We ran HSE on AuAgBaTe2 (Cmme) and found that its volume is 31 Å³ per atom.

When Bi3ScBa3 (P21/c) is calculated with r2SCAN+rVV10, the bulk modulus is 29 GPa.

When Bi2Ba6SbP (P21/c) is calculated with r2SCAN+rVV10, the shear modulus is 10.1 GPa, the Young's modulus is 26.8 GPa, the Poisson ratio is 0.33, the density is 5.05 g/cm³, the hydrostatic bulk modulus is 24.9 GPa and the universal anisotropy index is 0.55.

Measurements on TiNiSn (F-43m) find a thermal conductivity of 9.3 W/(m K) (300 K). When half-Heusler TiNiSn (F-43m) is calculated with r²SCAN, the lattice thermal conductivity along a at 300 K by the Boltzmann equation in r2SCAN is 17.69 W/(m K), the lattice thermal conductivity along b at 300 K by the Boltzmann equation in r2SCAN is 17.69 W/(m K), the lattice thermal conductivity along c at 300 K by the Boltzmann equation in r2SCAN is 17.69 W/(m K), the free path beyond which half of the heat is carried at 300 K by the Boltzmann equation in r2SCAN is 102.9 nm, the mean lattice thermal conductivity with one isotope of each element at 300 K by the Boltzmann equation in r2SCAN is 18.69 W/(m K) and the share of the heat-carrying phonons' scattering that is by four-phonon collisions at 300 K by the Boltzmann equation in r2SCAN is 3.2 %.

We ran r²SCAN on BaZn2GeSi (I4mm) and found that its field gradient Vzz (Ba) is 5.55 ×10²¹ V/m², its field gradient's asymmetry (Ba) is 0.00, its quadrupole coupling size (Ba) is 31.7 MHz, its highest NQR line (Ba) is 15.8 MHz, its field gradient Vzz (Zn) is -1.86 ×10²¹ V/m² and its field gradient's asymmetry (Zn) is 0.87.

We ran r2SCAN+U on CoCaNa2O4 (I-4) and found that its distance to the next valence band of its spin is 0.00 eV.

When HgCdSeTe (R3m) (ε_biax = +1% in the (0001) plane) is calculated with SevenNet-l3i5+D3(BJ) (machine-learned potential), the lowest optical phonon at the zone centre (negative if imaginary) is 18.23 cm⁻¹.

We ran r2SCAN+rVV10 on LaZnSbS (R-3m) (at 300 K) and found that its median speed (heat carriers along the worst direction) is 1.4 km/s and its median lifetime (heat carriers along the worst direction) is 25 ps.